compound  space group  system  experiment  theory  remark  result
La3Mg7In4  C2/m  -  -  r2SCAN+rVV10  -  volume 26 Å³ per atom
YBiO3  C2/c  Ge substitutional on Bi, 1 out of 8  -  r2SCAN  -  net spin moment of the cell 1 μB; largest spin moment on one atom 0.147 μB
LiSr2AuO4  P4/mmm  biaxially strained by -1% in the (001) plane  -  HSE06  -  lattice constant a 5.651 Å; lattice constant c 3.437 Å; density 6.703 g/cm³; mean distance to the nearest neighbour 2.155 Å; shortest distance from Li to its first shell of neighbours 2.002 Å; longest distance from Li to its first shell of neighbours 2.002 Å
BaMoO3  R-3m  u: 4.0, double counting: following, bands: r2scan, kelvin: 600  -  r2SCAN+DMFT at 600 K with U = 4 eV  -  magnetic ions' share of the states at the poorer edge of the gap by DMFT, taken as 0 if there is no gap or a wide band sets it 0.00 %
P-6m2 TaN(10-10) on Pm-3m YPt3(100)  -  -  -  r2SCAN+rVV10  -  work of separation 2.88 J/m²; shortest distance across 2.10 Å; contact potential 1.45 eV
TlCdMoF7  Cmcm  -  -  r2SCAN+U  -  quadrupole coupling size (Mo) 8.00 MHz; highest NQR line (Mo) 2.37 MHz
Pm-3m HoHg (110)/R-3m CdCN2 (01-12) interface  -  -  -  r2SCAN+rVV10  -  shortest distance across 2.29 Å; interface dipole 0.41 eV
Cs2HfBi2  Ibam  -  -  r2SCAN+rVV10  -  band centre from the valence band top (filled shells, Bi 6p) -1.67 eV
delta-TaN  Fm-3m  at 5 GPa  TaN (P6/mmm) at ambient pressure: volume 11.28 Å³/atom (diffraction)  LAK  -  volume 11 Å³ per atom
Na2Cu2B12O21  C2/c  -  -  r2SCAN  -  hole mass (along b) 9.5 m_e
CsRu(PO4)2  P-3  -  -  r2SCAN  -  electron density of states mass 6.9 m_e; effective density of conduction states at 300 K 4.6e+20 per cm³; distance to the next conduction band of its spin 0.16 eV; hole mass 5.4 m_e; hole density of states mass 5.5 m_e; effective density of valence states at 300 K 3.2e+20 per cm³
MgCd4Te5  I-4  -  -  HSE06  -  theoretical least direct gap 1.93 eV
In4NAs3  Amm2  on the lattice of In4NP3  -  HSE06  -  density of states within about 0.2 eV of the Fermi level 0.073 states/eV per atom
SmBi2O4I  P4/mmm  -  -  r2SCAN  -  electron Frohlich coupling 1.26; electron polaron binding 51 meV; electron polaron mass 0.30 m_e; mean longitudinal polar phonon 41 meV
Al5InP2As4  P3m1  -  -  r2SCAN  -  electron effective mass 0.33 electron masses
NaTi3F10  Fdd2  -  -  r2SCAN+U  -  energy above hull 8 meV/atom; density 2.94 g/cm³
C16H16O14U  P-1  -  -  r2SCAN+rVV10  -  elastic constant (C44) 6.2 GPa; elastic constant (C55) 19.8 GPa; elastic constant (C66) 12.1 GPa; elastic constant (C14) -0.5 GPa; elastic constant (C15) -6.1 GPa; elastic constant (C16) -4.6 GPa
Ag2MgSnS4  P-42m  Ag on Mg's site, in the growth that favours it most  -  r2SCAN with HSE06 band edges  -  formation energy with Fermi level in mid gap 0.25 eV
YScO2  R-3m  -  -  r2SCAN, with independent particles  -  film's extinction coefficient k at 365 nm 0.75; film's refractive index n at 365 nm 1.74
SrLa2Se4  I-42d  holes  -  HSE06 with spin–orbit coupling  -  highest power factor over relaxation time (with a coefficient of at least 100 microvolt per K, 300 K) 7.8 ×10¹⁰ W/(m K² s)
I-4 ZnGa2Se4 (100)/I-4 Cu2ZnSnS4 (100)  -  -  -  r2SCAN+rVV10 with HSE06 band edges  -  valence offset (film less substrate) -0.371 eV; conduction offset (film less substrate) 0.728 eV
La2PdZn4Ge3  P-4m2  -  -  r2SCAN  -  interband ε2 (3 eV) 17; interband ε2 (5 eV) 8.2
Hf2PdCu2  I4/mmm  -  -  HSE06  -  volume 17 Å³ per atom
CeTeCl  P4/nmm  (100) surface, 4.4 Å film  -  PBEsol+SOC  -  work function 4.4 eV
CdGa2SiAs4  I-42m  -  -  r2SCAN+rVV10  -  density 5.21 g/cm³; cohesive energy 3.36 eV/atom
EuThSi2O7  C2  -  -  r2SCAN  -  electron effective mass 0.59 electron masses
LaNiP  P63/mmc  -  -  r2SCAN  -  formation energy -1.3 eV per atom
vertical PtSe2/SnSe heterostructure of monolayers  -  -  -  r2SCAN+rVV10 with HSE06 band edges  this method failed a lab check: barrier for holes  hole barrier from the lower sheet into the upper 0.879 eV
C12H32CuLi2O18  P1  -  -  r2SCAN+rVV10  -  field gradient Vzz (Cu) -8.91 ×10²¹ V/m²; field gradient's asymmetry (Cu) 0.16; quadrupole coupling size (Cu) 47.4 MHz; highest NQR line (Cu) 23.8 MHz
Cs3K2AuSb2  R-3m  biaxially strained by +1.2% in the (0001) plane  -  PET-OMAD-S (machine-learned potential)  -  energy relative to the unstrained cell 1.367 meV/atom; mean in-plane stress, positive in tension 0.451 GPa
Ba2Ca2BiAsO  I4mm  -  -  r2SCAN+rVV10  -  volume 29 Å³ per atom
HfTi2Se6  C2/m  -  -  PBEsol+DMFT  -  theoretical band gap 0.0 eV